| formula | functional | a-axis lattice constant [Å] | c-axis length [Å] | density [g/cm3] | mean NN distance [Å] | measured |
|---|---|---|---|---|---|---|
| O3-NaScO2 | GGA-PBEsol | 3.151 | 16.23 | 3.570 | 2.201 | a = 3.166, c = 16.27 Å (diffraction) |